Computed values

According to MACE-MPA-0 (machine-learned potential), Ru$_{5}$V (Cmmm) has a volume of 14 Å³ per atom.
According to r²SCAN, Ru$_{6}$BaO$_{12}$ (P4/n) has a volume of 12 Å³ per atom.
At the r²SCAN+D3(BJ) level, C$_{4}$H$_{6}$N$_{4}$O$_{3}$S$_{2}$ (P$\bar{1}$) ((100) biaxial strain, ε = -1.5%) shows a volume of 10 Å³ per atom. As measured, unstrained C4H6N4O3S2 (P-1) has a volume of 10.81 Å³/atom (100 K, diffraction).
According to HSE06, Z-phase CrTaN ((100) biaxial strain, ε = +0.5%) has a volume of 11 Å³ per atom.
At the r²SCAN level, Fe$_{5}$VTi$_{6}$N$_{2}$ (R$\bar{3}$m) shows a volume of 12 Å³ per atom.
At the LDA level, M-YTaO4 (C2/c) (at 4.5 GPa) shows a volume of 11 Å³ per atom. In the lab, YTaO4 (P2/c) at ambient pressure shows a volume of 12.21 Å³/atom (diffraction).
According to r²SCAN, Al$_{2}$GaIn$_{2}$As$_{5}$ (I$\bar{4}$m2) has a volume of 25 Å³ per atom.
According to r²SCAN, VCu8 (I4/mmm) (+4.5% uniaxial strain along [001]) (remark: not the ground state) has a volume of 12 Å³ per atom.
At the LDA level, ScAsO$_{3}$ (R3m) shows a volume of 14 Å³ per atom.
According to r²SCAN, V4C3 (C2/m) has a volume of 10 Å³ per atom.
According to r²SCAN, CoFeV$_{2}$ (P4/mmm) has a volume of 12 Å³ per atom.
At the PET-MAD-S 1.6 (machine-learned potential) level, AlZn$_{2}$Zr$_{5}$ (I4/mmm) shows a volume of 20 Å³ per atom.
At the r²SCAN level, SnNi$_{2}$LaAs (P4/nmm) shows a volume of 19 Å³ per atom.
At the HSE06 level, AgPd$_{7}$ (Fm$\bar{3}$m) shows a volume of 15 Å³ per atom.
According to r²SCAN+rVV10, Ba2TeS (R-3m) has a volume of 38 Å³ per atom.
According to r²SCAN, Rh$_{8}$Y$_{3}$Ca (R3m) has a volume of 18 Å³ per atom.